Computed values

InAlP2 (I-42d), electrons | r²SCAN + spin-orbit coupling | Seebeck coefficient α for a doping density of 1e+18/cm³ at 900 K -632 μV/K | Seebeck coefficient α for a doping density of 1e+19/cm³ at 900 K -436 μV/K | Seebeck coefficient α for a doping density of 1e+20/cm³ at 900 K -256 μV/K | Seebeck coefficient α for a doping density of 1e+21/cm³ at 900 K -126 μV/K
Rh2Be7 (Cmcm) | r2SCAN | reflectance at 450 nm 48 % | reflectance at 550 nm 59 % | reflectance at 633 nm 59 % | reflectance at 650 nm 59 %
IGZO (P2/m), In vacancy paired with Al at the Zn position (VIn–AlZn), long-range-ordered alloy | HSE06 (remark: Al_Zn–v_In(+1) can rearrange into a lower defect; the host may rearrange around Al_Zn–v_In(+1); Al_Zn–v_In can rearrange into a lower defect) | defect magnetic moment μ in the q = +1 state 1 μB
Co4Ni (I4/m) | r2SCAN | λ at the reflectance dip 480 nm | dip reflectivity R_dip 57 %
CdPtSn2O6 (Cmmm), +1.5% strain along the [001] axis, no transverse cell relaxation | MACE-MPA-0 (machine-learned potential) | energy difference ΔE with respect to the unstrained lattice 1.993 meV/atom | axial stress under uniaxial loading (tensile positive) 3.191 GPa
Co2CrGa (Fm-3m) | r2SCAN | first moment of the normalized cobalt partial phonon density of states 208 cm^-1 | first moment of the normalized chromium partial phonon density of states 233 cm^-1 | first moment of the normalized gallium partial phonon density of states 198 cm^-1
CrPdAs (P-62m) | r2SCAN | real part of the relative permittivity at 633 nm 6.7 | optical dielectric constant (imaginary part, 633 nm) 20
magnesium selenide (Pmmn) | r²SCAN+rVV10 | 4p orbital population per Se atom (occupied states) 5.4 | DOS-weighted average of E − E_VBM over occupied Se 4p states -1.33 eV
Ti10MnSb5 (I422) | r2SCAN | total magnetic moment per atom 0.00 Bohr magnetons per atom
Y2Mg3Al2 (Cmmm) | r2SCAN (remark: elastically unstable) | elastic stiffness constant C11 102 GPa | elastic stiffness constant C12 29.5 GPa | elastic stiffness constant C13 43.0 GPa | elastic stiffness constant C22 104 GPa | elastic stiffness constant C23 21.7 GPa | elastic stiffness constant C33 67.3 GPa
P213 CoSi(110) on P-4m2 InGaSb2(100) [zincblende (110)] | r²SCAN+rVV10 (remark: this method failed a lab check: work of separation) | ideal work of separation 1.51 J/m2
L12 Ni3Sn (Pm-3m) | r2SCAN | median phonon energy weighted by contribution to the resistivity at 77 K 16 meV
Ba2IrO4(100) slab (I4/mmm), 10.0 Å thick film | HSE06 | computed energy gap 0.00 eV [lab value: Ba2IrO4 (I4/mmm): band gap 0.11 eV (film, 295 K, optical absorption edge)]
ScTiHf2Pd12 (I4/mmm) | SCAN | computed energy gap 0.00 eV
NbSe2S (P21/m) | r²SCAN+rVV10 | interlayer distance in the bulk crystal 9.19 Å | shortest interatomic distance between layers 3.83 Å
Sn3SiO8 (Immm), Sb at the Sn position (SbSn) (site 1 of 2), 1/9 substitution | HSE06 | computed max. energy gap near E_F 2.556 eV | computed ε(lowest unoccupied) − ε(highest occupied) 0.000 eV
Ba2TiS4 (P21/m), Ti vacancy (VTi) | r²SCAN+rVV10 with HSE06 band edges | ZPL energy for electron capture by the -1 charge state 1.71 eV | relaxation energy for electron capture in charge state -1 1.10 eV | average phonon energy for electron capture in charge state -1 23 meV | lower-bound estimate of the Huang–Rhys parameter S for electron trapping in charge state -1 46.6 | classical ΔE_b for nonradiative electron capture at charge -1 0.09 eV | PL peak position for radiative electron capture by the -1 charge state 0.61 eV
BiMnS2Br (C2/m) | HSE06 | computed energy gap 2.49 eV
AuCuAg (P3m1) | PBEsol (remark: doubtful) | mean Fermi velocity ⟨v_F⟩ 10.82 10⁵ m/s
GdIn3S6 (P21/m) | r2SCAN | volume 21.9 Å^3/atom
Ca2MgIr2Al (Ibam) | r2SCAN | 5d orbital population per Ir atom (occupied states) 8.7 | iridium 5d band centre (filled states only, Fermi level at zero) -2.03 eV | 3p orbital population per Al atom (occupied states) 2.2 | aluminum 3p band centre (filled states only, Fermi level at zero) -3.77 eV
Pna21 MgGeN2(010) on I-42d AgGaTe2(101) | r²SCAN+rVV10 with HSE06 band edges | barrier height for holes going from MgGeN2 to AgGaTe2 -1.89 eV | barrier height for electrons going from AgGaTe2 to MgGeN2 1.22 eV
RaCe2EuO6 (Pmc21) | r2SCAN | plasma frequency 0.12 eV | root mean square (RMS) electron velocity on the Fermi surface 0.10 ×10⁵ m/s | product of electrical resistivity ρ and carrier mean free path λ 340 ×10⁻¹⁶ Ω m² | ħω_p,min 0.08 eV | max. plasma freq. 0.17 eV | electrical resistivity times electron mean free path (ρ·λ) for transport along the best axis 183 ×10⁻¹⁶ Ω m²
PdZn5 (Cmmm) | r2SCAN | Pd-4d N(E_F) per eV per Pd atom 0.12 | Zn-3d N(E_F) per eV per Zn atom 0.005